r²SCAN shifted to the HSE06 gap run on IO6RbTi (space group P312, no. 149) finished: direct absorption onset at α = 1 μm⁻¹ = 4.48 eV, computed absorption edge offset above Eg = 0.72 eV, direct absorption onset at α = 10 μm⁻¹ = 4.82 eV, linear absorption coefficient (direct transitions, 589 nm) = 0.00 per μm, ideal solar conversion efficiency of a 0.5 micron thick PV cell without phonon-assisted absorption = 0.0 %
r2SCAN meta-GGA run on orthorhombic GaLiSe2, T = 600 K finished: phonon frequency below which 50% of the heat is carried = 36 1/cm, phonon frequency below which 90% of the heat is carried = 83 1/cm
r2SCAN meta-GGA run on Ba2SmCu3O6 (space group P4/mmm) finished: modulus of hydrostatic compression = 95.9 GPa
HSE06 hybrid DFT run on In2MgTe4 (space group I-4, no. 82) finished: computed direct gap Eg^dir = 2.05 eV, computed electronic band gap Eg with SOC included = 1.74 eV, density = 5.02 g cm⁻³, energy above the convex hull of competing phases = -13 meV/atom [observed: In2MgTe4 (β-Cu2HgI4 type, I-42m): density = 5.39 g/cm³]
r²SCAN+U run on CuFeO6Pb2Sr2 (space group Pmc21, no. 26) finished: K/G = 2.34, longitudinal wave velocity = 4.11 km s⁻¹, transverse sound velocity = 2.14 km s⁻¹, Debye velocity = 2.40 km s⁻¹, Debye temperature = 286 K, minimum lattice thermal conductivity = 0.75 W/(m K)
r²SCAN+U run on RbCuAlF6 (space group Pnma) finished: occupation n_2p per F atom = 5.7, centre of gravity of the occupied F 2p states with respect to the top of the valence band = -2.90 eV
DSH run on LiS2Y (space group R-3m, no. 166) finished: computed VBM–CBM gap = 3.22 eV
r2SCAN meta-GGA run on monoclinic La2O7Ti2 finished: elastic constant C46 = 1.0 GPa
PET-OMAD-S+D3(BJ) (machine-learned potential) run on O5TaV (space group Pmc21, no. 26), under biaxial strain of +1.5% in the (001) plane finished: volume = 15.2 Å3/atom [observed: unstrained O5TaV (Pnma): volume = 16.19 Å³/atom (diffraction)]
HSE06 hybrid DFT run on BGa2N5Sc2 (space group Imm2, no. 44) finished: computed VBM–CBM gap = 3.10 eV
r²SCAN+rVV10 run on RbLi2ScBr6 (space group R-3) finished: hull distance = 21 meV/atom, cohesive energy of the solid = 3.59 eV per atom, density = 3.28 g cm⁻³
r2SCAN meta-GGA run on CuFeSe2 (space group P-42m) finished: maximum local spin magnetic moment μ_spin within a sphere = 3.38 μ_B, energy difference E_non-AM − EAM between the most stable non-altermagnetic and altermagnetic orders = -27 meV per magnetic atom